Calculated properties

hexagonal-diamond Ge (space group P63/mmc), +2.4% biaxial strain in the (11-20) plane | AM05 | lowest optical phonon frequency at Γ (imaginary shown as negative) 56.41 cm^-1
BaSeO3 (barium selenite) (space group R3m) | a fit to the RPA's screening (on r2SCAN's bands) | range-separation parameter 1.36 Å⁻¹
HgTlAt (space group P4/nmm) | r2SCAN shifted to the HSE06 gap + spin-orbit coupling | calculated absorption onset relative to the band gap 0.81 eV | absorption threshold for vertical transitions at α = 10 μm⁻¹ 1.57 eV | direct-transition absorption coefficient α(589 nm) 46 per μm | photovoltaic efficiency limit of a 0.5 μm film from direct optical transitions 7.7 %
TbPt4In (space group F-43m) | r²SCAN | elastic shear modulus 59.6 GPa | Young's modulus E 161 GPa | transverse contraction ratio 0.35 | ρ 16 g/cm³ | B 179 GPa | Ranganathan–Ostoja-Starzewski anisotropy index 0.50
Mn2I5Cl (space group Pm) | r2SCAN+U+rVV10 | magnetization M 0.00 μ_B/atom
TlGeSbO4 (space group P21/m) | r2SCAN+rVV10 | calculated energy band gap 3.05 eV
TiTe4 (space group P4/mcc) | r²SCAN | resistivity at 300 K with current parallel to a 90 μΩ cm | ρ_c(300 K) 110 μΩ cm
LaTm3S6 (space group P21/m) | r²SCAN | bulk modulus 79 GPa
NbRu5CoAl5 (space group I-4m2) | rev-vdW-DF2 | calculated energy band gap 0.00 eV
NiZn2 (space group Pnma) | r²SCAN | bare intraband plasma frequency ħω_p 5.76 eV | lowest bare plasma energy over all polarisations 4.47 eV | position of the lowest plasmon resonance 13.63 eV | plasmonic figure of merit −ε′/ε″ at 633 nm 0.52 | total solar absorptance of an opaque surface 35 % | visible light transmittance of a 10 nm film 32 %
Ti4Pt2Zn5 (space group P2/m) | r²SCAN | magnetic transition temperature (MFA) 366 K | Curie–Weiss θ 299 K | spin-wave bandwidth 484 meV
Na2GeS3 (space group P21/c) | r²SCAN | average phonon frequency of the Na atoms 137 cm^-1 | average phonon frequency of the Ge atoms 210 cm^-1 | average phonon frequency of the S atoms 225 cm^-1
YIrGe (space group Pnma), (110)-oriented surface, 3.6 Å film | HSE | average DOS within approximately ±0.2 eV of the Fermi level 0.302 states/eV per atom
NaB3H8 (sodium octahydridotriborate) (space group Pmmn) | r2SCAN+rVV10 | average volume per atom 8.4 Å3/atom [measured: NaB3H8 (Pmn21): volume = 8.70 Å³/atom (173 K, diffraction)]
Hf6Sn2P (space group P-62m) | r²SCAN | real part of the dielectric function at 633 nm 4.0 | imaginary part of the dielectric constant at a wavelength of 633 nm 23
KBiTe2O8 (space group C2/c) | HSE | calculated energy band gap 3.27 eV
Ba2Pt3AuIn4 (space group P-4m2) | r²SCAN | total DOS at the Fermi energy calculated with SOC 0.51 per eV per atom
MoB3 (molybdenum triboride) (space group R-3m) | r²SCAN | average QTAIM atomic volume of Mo 11.5 Å3 | average QTAIM atomic volume of B 8.3 Å3
Hf3TaCN3 (space group Pmmm) | HSEsol | calculated energy band gap 0.00 eV
RbNpI2Br6 (space group P-1) | HSE | calculated energy band gap 1.15 eV
YScAuAg (space group F-43m) | LDA (VWN) | average DOS within approximately ±0.2 eV of the Fermi level 0.777 states/eV per atom | mean Fermi velocity ⟨v_F⟩ 3.957 10⁵ m/s
CsGeBrF2 (space group P21/m) | HSE | calculated E_g^dir 4.62 eV | calculated band gap with SOC 4.58 eV
NaTlPu2Cl8 (space group P2/m) | r2SCAN+U | E_form -2.14 eV/atom
SrCaCdP2 (space group Cmc21), at 600 K | r2SCAN+rVV10 | cubic-to-harmonic force ratio in percent at classical thermal displacements 26 | % of heat-carrying phonon scattering from 4ph processes 12 | 100 × κ_C/(κ_P + κ_C) 13
In2GeSTe2 (space group P3m1) | M06-SX | average DOS within approximately ±0.2 eV of the Fermi level 0.124 states/eV per atom
KCmO2 (space group R-3m) | r²SCAN | absolute local spin moment on curium including SOC 6.22 μB
TaNbV2O6 (space group R3) | r2SCAN+U and HSE06 (remark: signs depend on the cell's orientation) | piezoelectric modulus e11 0.03 C/m² | piezoelectric modulus e14 0.22 C/m² | piezoelectric modulus e15 0.55 C/m² | piezoelectric modulus e22 0.10 C/m² | piezoelectric modulus e31 0.25 C/m² | piezoelectric modulus e33 0.25 C/m²
BaLaPb (space group I4/mmm) | r²SCAN | E_form -0.68 eV/atom
ScRuPtIn (space group F-43m) | r²SCAN | calculated energy band gap 0.00 eV
Mg3NiIn (space group Pmma) | r²SCAN | ħω_p 5.11 eV | rms band velocity at the Fermi level 7.59 ×10⁵ m/s | figure of merit ρ_0λ 15.5 ×10⁻¹⁶ Ω m² | min. plasma freq. 4.32 eV | maximum plasma frequency 5.51 eV | ρ × λ (best axis) 13.7 ×10⁻¹⁶ Ω m²
Ca2VPt4Ge3 (space group P-4m2) | r²SCAN | nearest-neighbour bond length d(Pt–Ge) 2.43 Å | nearest-neighbour bond length d(V–Pt) 2.54 Å | nearest-neighbour bond length d(Ca–Ge) 3.14 Å
Y3Sb2Se (space group P-3m1) | GGA-PBEsol | average volume per atom 26.7 Å3/atom